HSE06 hybrid DFT gives KO₈P₂Ru [P1̄, No. 2] a computed least direct gap of 2.17 eV.

r²SCAN+rVV10 with HSE06 band edges predicts that C2/c Nb2O5(100) on I4/mmm Bi2O2Te(112) has a valence offset (film less substrate) of -3.60 eV.

r²SCAN with HSE06 band edges gives ErSi on BP(001) (remark: this method failed a lab check: a barrier's change between two contacts on one III–V crystal; this method failed a lab check: a barrier's change between two nitrides or other such compounds on Si or Ge; 4f levels left out) an electron barrier of 0.868 eV and a hole barrier of 1.08 eV.

r²SCAN+D3(BJ) predicts that 3R-MoS₂ has a volume of 17.8 Å³/atom. Experiment gives it a volume of 17.61 Å³/atom (diffraction).

r²SCAN with spin–orbit coupling predicts that holes in Au₂K₂S₄Sn [P1̄, No. 2] has a highest power factor over relaxation time (300 K) of 4.5 ×10¹⁰ W/(m K² s), a highest power factor over relaxation time (600 K) of 7.7 ×10¹⁰ W/(m K² s) and a highest power factor over relaxation time (900 K) of 8.5 ×10¹⁰ W/(m K² s).

r2SCAN meta-GGA predicts that BaHgS₂ [Pmc2₁, No. 26] has a cohesive energy of 3.49 eV per atom.

r2SCAN meta-GGA gives La₂Rh₂Sn₃ [C2/m, No. 12] a unscreened plasma energy of free electrons of 3.51 eV, a least unscreened plasma energy over polarisations of 2.91 eV, a lowest plasmon of 13.14 eV, a sunlight absorbed by an opaque piece of 45 %, a daylight through a 10 nm film of 25 % and a width of hyperbolic range of 0.00 eV.

r2SCAN meta-GGA gives V2CrPt9 [P4/mmm] a shear modulus of 110 GPa, a Young's modulus of 288 GPa, a Poisson ratio of 0.31, a density of 17.9 g/cm³, a hydrostatic bulk modulus of 250 GPa and a universal anisotropy index of 0.24.

r2SCAN meta-GGA gives Ag₄LaSn₂ [P4₂/mnm, No. 136] (remark: elastically unstable) an elastic constant (C11) of 64.8 GPa, an elastic constant (C12) of 103 GPa, an elastic constant (C13) of 59.8 GPa, an elastic constant (C33) of 119 GPa, an elastic constant (C44) of 28.9 GPa and an elastic constant (C66) of 30.3 GPa.

r2SCAN meta-GGA gives Mg₂Pt₅Si [Pbam, No. 55] a states at Fermi level with spin-orbit coupling of 0.15 per eV per atom and a cohesive energy with spin-orbit coupling of 5.01 eV/atom.

r2SCAN meta-GGA predicts that Ca₃Sn₃Zn₂ [Cmcm, No. 63] has a permittivity at 633 nm (ε1) of 7.3 and a permittivity at 633 nm (ε2) of 28.

HSE06 hybrid DFT predicts that Ta substituting for Hf (next to 3 N) in Hf3Zr3CN3 [Cm] (1 in 9) has a substitution energy of 0.53 eV.

HSE06 with spin–orbit coupling gives electrons in Tl2TiO3 [Pnma] a highest power factor over relaxation time (with a coefficient of at least 100 microvolt per K, 300 K) of 2.9 ×10¹⁰ W/(m K² s) and a highest power factor over relaxation time (with a coefficient of at least 100 microvolt per K, 600 K) of 19 ×10¹⁰ W/(m K² s).

r²SCAN with HSE06 band edges gives a native S interstitial (Sᵢ) in C₂N₂S₂Sr [C2/c, No. 15] (chemical potentials set by the host's decomposition products) a formation energy with Fermi level at valence band top (charge +2) of 0.57 eV, a formation energy with Fermi level at valence band top (charge +1) of 0.93 eV, a formation energy with Fermi level at valence band top (charge 0) of 1.53 eV, a formation energy with Fermi level at valence band top (charge -1) of 4.77 eV and a formation energy with Fermi level at valence band top (charge -2) of 8.27 eV.

r2SCAN meta-GGA predicts that ordered Mg₀.₇₅Zn₀.₂₅O [R3̄m, No. 166] (T = 300 K) has a frequency below which heat is carried in 100 nm grains (50%) of 230 cm-1 and a frequency below which heat is carried in 100 nm grains (90%) of 417 cm-1.

r2SCAN meta-GGA predicts that BMoNdO₆ [P2₁/c, No. 14] has a quadrupole coupling size (B) of 2.69 MHz and a highest NQR line (B) of 1.40 MHz.